Atomic electron affinity
- cadmium: no stable anion
- indium: 0.38 eV
- tin: 1.11 eV
- antimony: 1.05 eV